DFT results

[G0W0 with spin-orbit coupling] ordered Cs0.5Li0.5N3 (Cmcm, No. 63): computed band gap = 6.81 eV
[PET-MAD-S 1.6 (machine-learned potential)] Sc4CuAu3 intermetallic (Im-3m, No. 229): energy of formation = -0.71 eV per atom
[GGA-PBE] AsK4PZn (R3m, No. 160): energy of formation = -0.44 eV per atom
[r²SCAN] Rb2PbF6 (rubidium lead fluoride) (P-3m1, No. 164): computed least direct gap = 4.40 eV
[GGA-PBEsol] IrAgCu2 (P3m1): bulk modulus = 195 GPa
[r2SCAN+U] RaMnO2 (radium manganese oxide) (Cmce, No. 64): density = 7.37 g/cm³, energy above competing phases = 26 meV/atom
[r²SCAN] Zn17V6O32 (zinc vanadium oxide) (P-1, No. 2): volume = 10.8 Å³ per atom
[r2SCAN+rVV10] La2Pt2I (lanthanum platinum iodide) (P63/mmc, No. 194): density = 8.93 g/cm³, energy above competing phases = 160 meV/atom, cohesive energy = 5.63 eV/atom, states at Fermi level = 1.18 per eV per atom
[a learned potential, quasi-harmonic to first order, on a structure that the potential relaxed and DFT didn't] BaPd4Sb12 (barium palladium antimonide) (Im-3, No. 204): mean linear thermal expansion at 300 K by a learned potential = 10.0 10⁻⁶/K, mean linear thermal expansion from 300 to 1000 K by a learned potential = 10.2 10⁻⁶/K, mean Grüneisen parameter at 300 K by a learned potential = 1.51, thermal pressure coefficient at 300 K by a learned potential = 2.41 MPa/K, thermal expansion along a at 300 K by a learned potential = 10.0 10⁻⁶/K, thermal expansion along b at 300 K by a learned potential = 10.0 10⁻⁶/K
[GGA-PBEsol] TiMo intermetallic (Pm-3m, No. 221): density = 7.810 g/cm³, mean distance to the nearest neighbour = 2.708 Å, lattice constant a = 3.127 Å, mean distance from the Ti site to its 8 nearest neighbours = 2.708 Å
[r²SCAN] Br3Mg2MnP (Pmm2, No. 25): energy of formation = -1.28 eV per atom
[r2SCAN+rVV10 with independent particles and HSE06's gap, at long wavelengths] cubic perovskite CsF3Sn: long-wave birefringence by independent particles = 0.000, long-wave refractive index by independent particles = 1.89
[a study of an altermagnet's splitting in HSE06 (with r2SCAN+U's k-mesh correction)] MnSnO4 (manganese tin oxide) (I41md, No. 109) (remark: from a coarse k-mesh): mean altermagnetic splitting in HSE06 = 0.032 eV
[LDA] NaMo3S3 (P63/m), Cd substituting for Na, 1 in 4 (remark: doubtful: it includes the strain energy of another functional's geometry): substitution energy = 2.13 eV
[r²SCAN] dolomite-type B2MgO6Sn: volume = 9.6 Å³ per atom [experimental value: volume = 9.55 Å³/atom (diffraction)]
[r²SCAN] Lu3FeN4 (lutetium iron nitride) (Pmmm, No. 47): volume = 12.2 Å³ per atom
[r2SCAN+rVV10] ThCl3 (thorium chloride) (P63/mmc, No. 194): net moment = 0.00 μB per atom
[r2SCAN+rVV10] CNb2Se2 (R-3m, No. 166): density = 6.75 g/cm³, cohesive energy = 6.25 eV/atom, states at Fermi level = 0.20 per eV per atom
[r²SCAN] TlAg3S2 (C2/m): electronic permittivity by r2SCAN = 9.54
[PBEsol+DMFT at 1200 K with U = 7 eV, no U on the anions and a fixed double counting] NiO (Fm-3m), u: 7.0, double counting: fixed, kelvin: 1200: magnetic ions' share of the states at the poorer edge of the gap by DMFT, taken as 0 if there is no gap or a wide band sets it = 46 %
[r²SCAN] CaMgOsH6 (calcium magnesium osmium hydride) (F-43m, No. 216): density = 5.18 g/cm³, energy above competing phases = 21 meV/atom, cohesive energy = 3.41 eV/atom
[HSE] K2O2 (potassium oxide) (Cmce, No. 64): computed band gap = 4.21 eV
[r²SCAN] Ra5Ba (Cmmm): density = 4.93 g/cm³, energy above competing phases = 3 meV/atom, cohesive energy = 1.56 eV/atom, states at Fermi level = 1.08 per eV per atom
[LDA] GaHg intermetallic (P213, No. 198): computed band gap = 0.00 eV
[r²SCAN] ScZr2Co3 (P-3m1): least plasma energy over polarisations = 4.46 eV, mean ε2 of the transitions between bands from 800 to 2500 nm = 12.7
[r²SCAN] TbPd2P2 (terbium palladium phosphide) (P-3m1, No. 164) (remark: 4f moments left out): net moment = 0.00 μB per atom [experimental value: TbPd2P2 (I4/mmm): saturation moment per atom = 1.8 μB (single crystal, in a saturating field, 2 K, extraction magnetometry)]
[PET-OMAD-S (machine-learned potential)] rocksalt CTi, under an applied pressure of 12 GPa: longitudinal speed of sound in a polycrystal = 9.349 km/s, transverse speed of sound in a polycrystal = 5.389 km/s, elastic Debye temperature = 841.6 K [experimental value: CTi (Fm-3m) at ambient pressure: longitudinal speed of sound = 10.12 km/s (ceramic, ultrasonic pulse-echo), transverse speed of sound = 6.1 km/s (ceramic, 96% dense, pulse-echo ultrasonic), Debye temperature = 923 K]
[r²SCAN] PdAuPb2 intermetallic (P-3m1, No. 164): computed band gap = 0.00 eV
[HSE (25% exact exchange in Si, 33% in Ge)] Ge, doped with 10^20.29 cm⁻³ Ga, grown at 850 °C with 10^−1.5 bar of hydrogen, annealed at 650 °C: acceptor level = 0.00983 eV
[GGA-PBEsol] LiPt2Be intermetallic (Fm-3m, No. 225): phonon-limited resistivity at 300 K along the best direction, with spin-orbit coupling = 2.98 μΩ cm, ratio of the highest to the lowest resistivity by direction, with spin-orbit coupling = 1, phonon-limited resistivity at 77 K by Ziman's formula, with spin-orbit coupling = 0.43 μΩ cm, rise of the phonon-limited resistivity with temperature at 300 K, with spin-orbit coupling = 0.4 % per K, Drude lifetime of the electrons at 300 K, with spin-orbit coupling = 30.6 fs, plasma energy in PBEsol, with spin-orbit coupling = 7.32 eV
[r2SCAN+rVV10] As4CuInSi2 (I-4, No. 82) (remark: without LO-TO splitting): top optical phonon = 403 cm⁻¹
[r2SCAN+rVV10] RbBaInI4 (I212121): density = 4.81 g/cm³, energy above competing phases = 26 meV/atom, cohesive energy = 3.16 eV/atom